[r²SCAN] Sr2Ca2As2O (I4/mmm, tetragonal): E_f = -1.98 eV/atom
[r2SCAN+rVV10] Ta2MoSe4S2 (P3m1, trigonal): E_f = -0.90 eV/atom
[PET-OMat-S (machine-learned potential)] Cr3Mo3Si2 (R-3, rhombohedral), 2:2 superlattice: E_f = -0.27 eV/atom
[r²SCAN] Y2Cu3Zn4Al (P-4m2): E_f = -0.32 eV/atom
[LDA] spinel CuRh2S4: E_f = -0.56 eV/atom
[r²SCAN] UPdSb2 (P4/nmm): E_f = -0.64 eV/atom
[r2SCAN+rVV10] Sb3As (R-3m, rhombohedral): E_f = 0.07 eV/atom
[r2SCAN+rVV10] MgTe (Fm-3m): E_f = -0.99 eV/atom; vs lab value: MgTe (wurtzite, P63mc): formation enthalpy = -1.085 eV/atom (298 K)
[r²SCAN] Y3Sc4S8 (C2/m, monoclinic): E_f = -2.23 eV/atom
[r²SCAN] CaLa2Zn4Si4 (Immm, orthorhombic): E_f = -0.57 eV/atom
[r²SCAN] cubic antiperovskite Mn3InN: E_f = -0.34 eV/atom
[LDA] 1T-germanium disulphide (P-3m1, trigonal): E_f = -0.37 eV/atom; vs lab value: GeS2 (P21/c): formation enthalpy = -125 kJ/mol (at 298 K, by fluorine bomb calorimetry)
[r2SCAN+U+rVV10] Tl2MnCl2F2 (I4/mmm, tetragonal): E_f = -1.90 eV/atom
[r²SCAN] Ni3Ir (Pmmn, orthorhombic): E_f = 0.03 eV/atom
[r²SCAN] Hf3O4H4 (C2/m, monoclinic): E_f = -2.15 eV/atom
[r²SCAN] RuPdAl2 (P4/mmm, tetragonal): E_f = -0.90 eV/atom